Calculated properties

r2SCAN+U+rVV10 predicts that LiMnGe2O6 (space group Pmna) has a formation energy of -2.0 eV atom⁻¹.
r2SCAN predicts that Cs3AgPt2Te4 (space group Immm) has a calculated density of 6.69 g/cm3 and a cohesive energy of 3.32 eV atom⁻¹.
r2SCANh predicts that CsFeO2 (space group Ima2) has an E_g (r2SCANh) of 4.28 eV and an E_g,dir − E_g (r2SCANh) of 0.06 eV.
r2SCAN+rVV10 gives KMnH2F6 (space group P-1) (remark: the magnetic order is undecided) a highest magnetic moment on any atom of 3.18 μ_B, a volume magnetization μ_0M of 0.38 T and a magnetic energy difference ΔE = E_other − E_FM (lowest-energy other order) of 0.0 meV per magnetic atom.
r2SCAN gives CsMnFeS3 (space group C2221) a highest magnetic moment on any atom of 3.59 μ_B and a volume magnetization μ_0M of 0.00 T.
r2SCAN, for the best-conducting or the mean polarisation gives Na8Pd3As (space group R-3m) a ħω_p of the lowest plasmon (most conductive polarisation or polarisation average) of 7.88 eV.
r2SCAN gives Ag3F8 (space group C2/m) (remark: the magnetic order is undecided) a highest magnetic moment on any atom of 0.44 μ_B, a volume magnetization μ_0M of 0.00 T and a magnetic energy difference ΔE = E_other − E_FM (lowest-energy other order) of -6 meV per magnetic atom.
PBE predicts that cotunnite HfO2 (space group Pnma) has a cell volume per atom of 10 Å³/atom. When HfO2 (P21/c) is measured, the volume is 11.53 Å³/atom (diffraction).
PBE gives HfSe2 (space group P21/c) (biaxial ε_∥ = -2%, (100) plane) (remark: doubtful) a static dielectric constant ε_0 of 24. Experiment gives unstrained HfSe2 (P-3m1) a static permittivity of 38.2 (in the basal plane, infrared reflectivity).
r2SCAN predicts that Zr2HfCN2 (space group P-3m1) has a formation energy of -1.7 eV atom⁻¹.
HSE06+D3 predicts that Pb3PdO4 (space group P4mm) has a formation energy of -0.8 eV atom⁻¹.
LDA gives delafossite CuInO2 (space group R-3m) a conduction-band effective mass of 0.51 m₀.
PBE gives TiVC (space group R3m) a mean density of states in a window of roughly ±0.2 eV centred on E_F of 0.883 states/eV per atom and a Fermi-surface average of v_F of 2.661 10⁵ m/s.
revPBE predicts that MoGe (space group P-6m2) has a mean density of states in a window of roughly ±0.2 eV centred on E_F of 0.380 states/eV per atom, a Fermi-surface average of v_F of 4.108 10⁵ m/s, a direction-averaged ω_p of 3.220 eV, an unscreened plasma energy in the basal plane of 2.788 eV, an intraband plasma frequency ω_p (E ∥ c) of 3.945 eV and a directionally averaged resistivity–mean free path product of 20.04 10⁻¹⁶ Ω m².
r2SCAN+rVV10 predicts that SnBrF (space group Cmce) has a calculated density of 5.22 g/cm3, an E_hull (compound itself excluded from the hull) of 9 meV atom⁻¹ and a cohesive energy of 3.59 eV atom⁻¹.
r2SCAN predicts that the CsCl-type TlI(110) surface (space group Pm-3m) (14.9 Å thin film) has an average nearest-neighbour interatomic distance of 3.577 Å, a film thickness (nucleus to nucleus) of 11.95 Å and a smallest interatomic separation of 3.516 Å.